DFT results

DFT-r2SCAN gives CrTi3Se6 (R-3) a maximum local spin magnetic moment μ_spin within a sphere of 3.32 μ_B.

r2SCAN+rVV10 gives MnGeS3 (P21/c) a maximum local spin magnetic moment μ_spin within a sphere of 4.20 μ_B and an altermagnetic stabilisation energy, min E_other − min EAM of -31 meV per magnetic atom.

DFT-r2SCAN gives IrNb2Ti8 (No. 12) a maximum local spin magnetic moment μ_spin within a sphere of 0.66 μ_B.

r2SCAN+U+rVV10 predicts that TcCu2KCl8 (No. 2) has a maximum local spin magnetic moment μ_spin within a sphere of 1.98 μ_B.

r2SCAN+U predicts that CuSrP2O7 (No. 14) has a maximum local spin magnetic moment μ_spin within a sphere of 0.75 μ_B, an average spin splitting within 1 eV below the valence band maximum of 0.010 eV and an average spin splitting in the lowest 1 eV of unoccupied states of 0.00 eV.

r2SCAN+U gives WCoPb2O6 (No. 12) a maximum local spin magnetic moment μ_spin within a sphere of 2.64 μ_B.

r2SCAN+rVV10 predicts that GdO2H2I (No. 11) has a maximum local spin magnetic moment μ_spin within a sphere of 6.89 μ_B.

r2SCAN+U gives FeZnRb5CsO5 (No. 8) a maximum local spin magnetic moment μ_spin within a sphere of 3.23 μ_B.

DFT-r2SCAN gives Cr2GaN (P63/mmc) a maximum local spin magnetic moment μ_spin within a sphere of 2.20 μ_B and an altermagnetic stabilisation energy, min E_other − min EAM of -151 meV per magnetic atom. In experiments on Cr2GaN (P63/mmc), the ordered moment is 1.56 μB (for Cr, 6 K, neutron powder diffraction).

DFT-r2SCAN gives Ca2FeIr3Si4 (P-4m2) a maximum local spin magnetic moment μ_spin within a sphere of 2.07 μ_B.

DFT-r2SCAN gives Al3Fe3Mn2 (No. 71) a maximum local spin magnetic moment μ_spin within a sphere of 3.37 μ_B.

r2SCAN+U predicts that Cs5NpO5 (C2/m) has a maximum local spin magnetic moment μ_spin within a sphere of 1.04 μ_B.

DFT-r2SCAN gives Cr3C2 (Pnma) a maximum local spin magnetic moment μ_spin within a sphere of 1.46 μ_B and an altermagnetic stabilisation energy, min E_other − min EAM of -40 meV per magnetic atom.

DFT-r2SCAN predicts that SnNi5Ce (No. 194) has a maximum local spin magnetic moment μ_spin within a sphere of 0.45 μ_B and an altermagnetic stabilisation energy, min E_other − min EAM of -2.3 meV per magnetic atom.

DFT-r2SCAN gives Cm(CN2)F (No. 63) a maximum local spin magnetic moment μ_spin within a sphere of 6.54 μ_B.

r2SCAN+U predicts that tavorite-type FeSO4F (No. 15) has a maximum local spin magnetic moment μ_spin within a sphere of 4.04 μ_B and an altermagnetic stabilisation energy, min E_other − min EAM of -1.9 meV per magnetic atom. Experimentally, it has an ordered moment of 4.32 μB (for Fe, at 2 K, by neutron diffraction).

r2SCAN+U gives MoBi2SbO8 (No. 65) a maximum local spin magnetic moment μ_spin within a sphere of 0.51 μ_B.

DFT-r2SCAN gives Fe4GaSb12 (Im-3) a maximum local spin magnetic moment μ_spin within a sphere of 1.67 μ_B and an altermagnetic stabilisation energy, min E_other − min EAM of -16 meV per magnetic atom.

DFT-r2SCAN predicts that melilite-type CuSr2Si2O7 has a maximum local spin magnetic moment μ_spin within a sphere of 0.69 μ_B, an average spin splitting within 1 eV below the valence band maximum of 0.005 eV, an average spin splitting in the lowest 1 eV of unoccupied states of 0.00 eV and an altermagnetic stabilisation energy, min E_other − min EAM of 0.0 meV per magnetic atom.

DFT-r2SCAN predicts that ScY7 (No. 225) has a maximum local spin magnetic moment μ_spin within a sphere of 0.84 μ_B.

DFT-r2SCAN gives Pd8Mn2P (No. 71) a maximum local spin magnetic moment μ_spin within a sphere of 4.20 μ_B.

r2SCAN+U predicts that MnP3O9 (No. 2) has a maximum local spin magnetic moment μ_spin within a sphere of 3.30 μ_B.

r2SCAN+rVV10 gives ordered Cs1.5K0.5NpSe3 (No. 12) a maximum local spin magnetic moment μ_spin within a sphere of 3.01 μ_B.

r2SCAN+rVV10 gives ULiI4Cl2 (No. 5) a maximum local spin magnetic moment μ_spin within a sphere of 1.27 μ_B.

DFT-r2SCAN predicts that CuMnSb2 (No. 164) has a maximum local spin magnetic moment μ_spin within a sphere of 3.67 μ_B.

r2SCAN+U+rVV10 predicts that MgCoCl4·8H2O (No. 2) has a maximum local spin magnetic moment μ_spin within a sphere of 2.58 μ_B.

r2SCAN+U predicts that CoCeRbO4 (No. 11) has a maximum local spin magnetic moment μ_spin within a sphere of 2.69 μ_B.

DFT-r2SCAN gives ZnCr4GeN2 (No. 187) a maximum local spin magnetic moment μ_spin within a sphere of 2.27 μ_B and an altermagnetic stabilisation energy, min E_other − min EAM of -122 meV per magnetic atom.

DFT-r2SCAN gives V3FeAs4 (Pm) a maximum local spin magnetic moment μ_spin within a sphere of 2.63 μ_B.

r2SCAN+U predicts that MoVGa2O6 (No. 15) has a maximum local spin magnetic moment μ_spin within a sphere of 1.77 μ_B.

r2SCAN+U gives Mg4FeO5 (P-1) a maximum local spin magnetic moment μ_spin within a sphere of 3.45 μ_B.

r2SCAN+U gives VTaMg2O6 (No. 146) a maximum local spin magnetic moment μ_spin within a sphere of 1.52 μ_B.